Computed values

- bct Sn (#139): PBE bulk modulus B0 46 GPa; vs lab value: bulk modulus = 56.65 GPa (body-centered tetragonal, high-pressure phase, extrapolated to zero pressure, diamond anvil XRD)
- Cl1 Nb1 S1 (#186): r2SCAN+rVV10 mass density 4.57 g/cc, decomposition energy (negative if stable) 57 meV atom⁻¹, cohesive energy Ec 5.15 eV per atom
- H4 K2 Pd1 (#139): HSE06 calculated minimum direct band gap 3.93 eV
- As4 Cd3 K2 (#72): r2SCAN+rVV10 magnetization M 0.00 Bohr magnetons per atom
- Fe5 Li9 O14 (#12): r2SCAN+U calculated band-gap energy 0.31 eV
- Pb1 Ti3 (#194), (0001) face, 7.1 Å thick film: EAM (force field) surface formation energy 0.84 J m⁻²
- RbF·H2O (Imm2): r2SCAN+rVV10 mass density 2.77 g/cc, cohesive energy Ec 3.63 eV per atom
- CaCo2Zn3 (P6/mmm): r2SCAN E_f -0.06 eV per atom
- Sc2InYN4 (R-3m): PET-OMAD-S (machine-learned potential) isotropic shear modulus μ (Hill approximation) 113.7 GPa, Hill Young's modulus EH 280.9 GPa, elastic stiffness c11 345.4 GPa, elastic stiffness c12 102.0 GPa, elastic stiffness c13 87.87 GPa, elastic stiffness c33 348.0 GPa
- HfSiC2 (R3m), +1.2% biaxial strain in the (0001) plane: r2SCAN out-of-plane strain ε⊥ for the (0001) orientation -0.614 %
- rutile-type ZnF2: PBE modulus of rigidity 34 GPa, modulus of elasticity in tension 91 GPa; vs lab value: shear modulus = 39.37 GPa (rutile, 296 K, Hill average from single-crystal elastic constants, ultrasonic pulse)
- TlAgHgTe2 (Pnma), no spin: r2SCAN+rVV10 E_f -0.17 eV per atom
- F3 K1 Sn1 (#161): r2SCAN cell volume per atom 19.7 Å^3/atom; vs lab value: F3 K1 Sn1 (P-1): volume = 19.00 Å³/atom (293 K, diffraction)
- Cr2 O6 V1 (#4): r2SCAN+U largest atomic magnetic moment 2.12 μ_B, μ_0M_s 0.67 T, magnitude of the spin polarization at the Fermi level 100 %, energetic preference for ferromagnetism over the lowest-lying alternative ordering 14 meV per magnetic atom
- Sc4IrB2As (I4/mcm): r2SCAN E_f -0.92 eV per atom
- Bi1 Ca1 Na1 (#62): r2SCAN mass density 4.56 g/cc, decomposition energy (negative if stable) 34 meV atom⁻¹, cohesive energy Ec 2.62 eV per atom